| formula | symmetry | system | functional | remark | result | observed |
|---|---|---|---|---|---|---|
| PtZr2S3Se3 | P3m1 | - | LDA | - | volume 21 Å³ per atom | - |
| N3Sr2Ta | Cmc2_1, #36 | - | r²SCAN | - | largest shear thickness coupling k2 14.3 %; largest clamped film e31f 1.25 C/m²; largest harvesting figure 12.6 GPa | - |
| orthorhombic dicalcium silicide | - | - | HSE06 | - | electronic permittivity 12.2; refractive index 3.49; birefringence 0.179; reflectance below the gap 0.307; electronic polarisability 15.5 Å³ per formula unit | Ca2Si (Pnma): refractive index 3.53 (film, transmission and reflection spectra) |
| huntite-type yttrium gallium borate | - | - | r²SCAN | signs depend on the cell's orientation | electrons' part of the Pockels coefficient (r11) -0.70 pm/V; electrons' part of the Pockels coefficient (r41) 0.00 pm/V | - |
| baddeleyite-type hafnium dioxide | - | F–Zr complex (F(i)–Zr(Hf)) | r²SCAN | the host may rearrange around Zr_Hf–F_i(0); Zr_Hf–F_i can rearrange into a lower defect | transition level above valence band (0/-1) 0.60 eV | - |
| In4Ni2Sc5 | Pbam, #55 | - | r²SCAN | - | volume 20 Å³ per atom | - |
| Cu2MgSiSe2S2 | Pmn21 | - | r²SCAN+rVV10 | - | formation energy -0.7 eV per atom | - |
| NaAgInF6 | P42nm | - | r²SCAN shifted to the HSE06 gap | - | refractive index at 589 nm (across c) 1.66; refractive index at 589 nm (along c) 1.57 | - |
| copper hydroxide fluoride | P2_1/c, #14 | - | r²SCAN+U+rVV10 | - | electrons per atom (filled shells, F 2p) 5.7; band centre from the valence band top (filled shells, F 2p) -3.26 eV | - |
| Cu2In2S3Se | C2, #5 | substitutional F impurity at the S site (F(S)), Wyck. 4c, x/a = 0.25, y/b = 0.74, z/c = 0.72 | r²SCAN with HSE06 band edges | further charges may be stable | transition level above valence band (+1/-1) 0.98 eV; transition level below conduction band (+1/-1) 0.10 eV | - |
| amorphous In19Sn11Se70 | - | - | r²SCAN with HSE06's shift | a learned potential made the glass | refractive index at 1550 nm 2.978 | - |
| Ca2AlSi2 | Immm | - | r²SCAN | - | interband ε2 (3 eV) 13; interband ε2 (5 eV) 6.5 | - |
| amorphous Al74B26 oxide | - | - | r²SCAN+rVV10 | a learned potential made the glass | harmonic heat capacity (100 K) 0.232 J/(g K); harmonic heat capacity (150 K) 0.406 J/(g K); harmonic heat capacity (200 K) 0.563 J/(g K); harmonic heat capacity (250 K) 0.695 J/(g K); harmonic heat capacity (300 K) 0.803 J/(g K); harmonic heat capacity (400 K) 0.960 J/(g K) | - |
| Ag3Cd3In | I4mm, #107 | (001)-oriented surface | r²SCAN | - | surface energy 0.7 J/m² | - |
| Ti2C | P-3m1 | - | HSE06 | - | volume 13 Å³ per atom | - |
| Ga4InP5 | R3m, #160 | - | r²SCAN | - | lattice constant a 3.916 Å; lattice constant c 48.15 Å; density 4.274 g/cm³; mean distance to the nearest neighbour 2.373 Å | - |